Calculated properties

| Compound | Space group | Case | Method | Remark | Result | measured |
|---|---|---|---|---|---|---|
| rhombohedral C5P4 | R3c, no. 161 | under 1.5 GPa | HSE06+D3(BJ) | - | lowest q = 0 optical phonon frequency ν_opt (minus sign if imaginary) 43.74 cm^-1 | - |
| chalcopyrite CuAlS2 | - | Al 2p, reference: aluminium, in space group 225 | r2SCAN | - | binding energy E_B (E_VBM = 0) 73.99 eV; BE shift 1.29 eV; core-level binding energy shift due to initial-state effects 0.25 eV; final-state screening contribution to the chemical shift 1.04 eV | - |
| trigonal potassium thallium calcium chloride KTlCaCl6 | P-31c, no. 163 | - | r²SCAN with spin–orbit coupling | - | bandgap (r2SCAN, SOC included) 3.06 eV | - |
| Au4In | P21/c | - | r2SCAN | - | perceptual lightness L* 86; CIELAB a* (+ red, − green) -1; b* coordinate in CIELAB colour space 6; chroma C* 6 | - |
| monoclinic lead manganese iron fluoride Pb8MnFe2F24 | P21/c, no. 14 | - | r²SCAN+U | - | 3d orbital population per Fe atom (occupied states) 5.5; DOS-weighted average of E − E_VBM over occupied Fe 3d states -7.05 eV; 2p orbital population per F atom (occupied states) 5.6; DOS-weighted average of E − E_VBM over occupied F 2p states -4.21 eV | - |
| Ir12In2Si7 | P-6 | - | r2SCAN | - | unscreened intraband plasma energy 1.47 eV; lowest of the three principal unscreened plasma energies 1.40 eV; energy of the lowest-lying plasmon 23.40 eV; absorptance averaged over the solar spectrum in the opaque limit 45 %; VLT (10 nm film) 22 %; spectral extent of optical hyperbolicity 0.00 eV | - |
| monoclinic Ca-Au-Al compound Ca2Au2Al | C2/c, no. 15 | - | r2SCAN | - | mass density 7.14 g/cc; energy above the convex hull of competing phases 53 meV per atom; E_coh per atom 3.66 eV per atom; electronic density of states at the Fermi level N(E_F) 0.54 per eV per atom | - |
| cubic Nb-Co-Sn compound NbCoSn | F-43m, no. 216 | - | r²SCAN+rVV10 | - | volume 17.2 Å^3/atom | volume 17.57 Å³/atom (diffraction) |
| PdRhTe | P21/m | - | r2SCAN | - | spectral extent of optical hyperbolicity 0.00 eV; average interband ε₂ between 800 and 2500 nm 27 | - |
| cubic potassium palladium iodide K8PdI6 | Fm-3m, no. 225 | (111)-oriented surface | r²SCAN+rVV10 | - | surface energy per unit area 0.27 J/m^2 | - |
| orthorhombic palladium rhodium iridium sulfide PdRhIrS4 | Imma, no. 74 | - | HSE06 | - | computed band-gap energy 0.00 eV | - |
| In3Au on amorphous ZrO2 | - | - | r²SCAN with HSE06 band edges | a learned potential made the glass; doubtful | Schottky barrier Φ_p 3.925 eV | - |
| orthorhombic barium palladium silicide BaPdSi2 | Pmmn, no. 59 | - | r2SCAN | - | Bader partial charge averaged over Ba sites 1.21 e; Bader partial charge averaged over Pd sites -1.05 e; Bader partial charge averaged over Si sites -0.08 e | - |
| Li4Fe3GaO8 | R-3m | - | r²SCAN+U shifted to the HSE06 gap | - | refractive index at 589 nm (E ⊥ c) 2.14; real part of the refractive index for E ∥ c at 589 nm 1.97 | - |
| hexagonal nickel bismuth telluride Ni2BiTe | P-6m2, no. 187 | - | r²SCAN+rVV10 | - | net spin moment 0.00 μ_B/atom | - |
| orthorhombic BaSbO2Cl | Cmcm, no. 63 | - | r2SCAN | - | stiffness matrix element C44 31.7 GPa; stiffness matrix element C55 10.0 GPa; stiffness matrix element C66 20.9 GPa | - |
| tetragonal beryllium zinc tin arsenide BeZnSn2As4 | I-42m, no. 121 | at a temperature of 300 K | r2SCAN | - | cutoff frequency for 50% of the phonon heat transport 46 cm^-1; cutoff frequency for 90% of the phonon heat transport 93 cm^-1 | - |
| HfTiO4 | I41md | - | r2SCAN | - | lowest q = 0 optical phonon frequency ν_opt (minus sign if imaginary) 56.92 cm^-1 | - |
| CdGaPS | R3m | Li on Cd's site | r²SCAN with HSE06 band edges | further charges may be stable | no-phonon line energy for electron trapping by the defect in charge state 0 1.74 eV; structural relaxation energy after a defect of charge 0 captures an electron 0.60 eV; average phonon energy for electron capture in charge state 0 27 meV; lower limit of the Huang-Rhys parameter for electron capture at q = 0 21.8; classical CC-diagram barrier to nonradiative electron trapping by a defect of charge 0 0.55 eV; PL band maximum ħω_max for radiative capture of a CBM electron in charge state 0 1.15 eV | - |
| Ba12Zn11PdZr2S28 | Cm | (101) surface | r2SCAN | may be polar | surface energy per unit area 0.56 J/m^2 | - |
| orthorhombic Rb-K-Ga-Bi compound Rb2KGaBi2 | Ibam, no. 72 | - | r²SCAN+rVV10 | - | volume 40.7 Å^3/atom | - |
| hexagonal Ta3SbS8 | P63mc, no. 186 | - | r2SCAN | - | unscreened intraband plasma energy 2.54 eV; lowest of the three principal unscreened plasma energies 0.66 eV; energy of the lowest-lying plasmon 1.12 eV; width of the transparency window above the plasmon 0.00 eV; absorptance averaged over the solar spectrum in the opaque limit 63 %; VLT (10 nm film) 46 % | - |
| Ta2WMn | Fm-3m | - | r2SCAN | - | D(E_F) 0.49 per eV per atom | - |
| rhombohedral Sc-Hf-Co compound Sc2Hf2Co3 | R-3m, no. 166 | - | r²SCAN with spin–orbit coupling | - | orbital moment μ_L of Hf for spins parallel to the a axis -0.005 Bohr magnetons | - |